When the (001) surface plane of alpha-Ir2NdSi2 is calculated with RPBE, the RPBE adsorption energy of N is -0.98 eV.
We ran r²SCAN on tetragonal BeB2Se4 (I-4) and found that its static k value is 8.
We ran r2SCAN+rVV10 on BaNiF4 (Cmc21) and found that its atomic volume is 14 A^3/atom. As measured, it has a volume of 14.59 Å³/atom (296 K, diffraction).
We ran r2SCAN+D4 on C6H4NBr2Cl (Pnma) and found that its density ρ is 2.35 g/cm³ and its E_hull (compound itself excluded from the hull) is 286 meV/atom.
When monoclinic SnZrGe4Si2O16 (Cm) (uniaxially strained by -2.4% along [001]) is calculated with LAK, the direction-averaged hole mass mh (harmonic mean) is 1.532 m_0.
When tetragonal Sn2CuIrTi2 (I-42d) is calculated with r²SCAN, the magnetic moment is 0.0 μ_B/atom.
We ran DFT-LDA on orthorhombic CaGe3 (Cmcm) and found that its magnetic moment is 0.0 μ_B/atom.
We ran r²SCAN on Cs6KO2I (Fm-3m) and found that its atomic volume is 44 A^3/atom.
We ran GGA-PBEsol on marcasite FeTe2 (Pnnm) and found that its G_Hill is 80.90 GPa, its aggregate Young's modulus Y (VRH) is 195.6 GPa, its Poisson's ratio (Hill) is 0.209, its longitudinal sound velocity vl (polycrystalline) is 5.133 km s⁻¹, its aggregate shear-wave velocity VS is 3.113 km s⁻¹ and its θD from the mean sound velocity is 373.5 K.
When hexagonal close-packed Lu is calculated with GGA-PBE, the lowest optical-branch frequency at the BZ center (negative for an imaginary mode) is 69.34 cm⁻¹.
We ran GGA-PBE on TbRu2P2 (I4/mmm) and found that its atomic volume is 16 A^3/atom.
When trigonal CrNaS2 (P-3m1) is calculated with r2SCAN+rVV10, the density ρ is 3.25 g/cm³ and the E_coh per atom is 4.03 eV/atom. In the lab, CrNaS2 (caswellsilverite, R-3m) shows a density of 3.3 g/cm³ (calculated from cell, X-ray).
When tetragonal MoTiN (I41md) (lattice fixed to that of WMoN) is calculated with GGA-PBEsol, the D(E) averaged from about 0.2 eV below to about 0.2 eV above EF is 0.748 states/eV per atom, the orientationally averaged unscreened plasma frequency is 3.229 eV, the intraband plasma energy for polarisation parallel to the basal plane is 3.519 eV, the c-axis Drude plasma frequency is 2.552 eV, the ⟨ρλ⟩ (orientational average) is 13.00 10⁻¹⁶ Ω m² and the ρ0λ within the basal plane is 11.68 10⁻¹⁶ Ω m².
When trigonal AlGa2N3 (P3m1) is calculated with MACE-MPA-0 (machine-learned potential), the atomic volume is 11 A^3/atom.
We ran r2SCAN+rVV10 on orthorhombic HgBaSe2 (Pmc21) and found that its formation energy from the elements is -1.4 eV/atom.
When monoclinic MoWTe4 (Cm) is calculated with PET-MAD-S 1.6 (machine-learned potential) (remark: doubtful: it includes the strain energy of another functional's geometry), the formation energy from the elements is -0.2 eV/atom.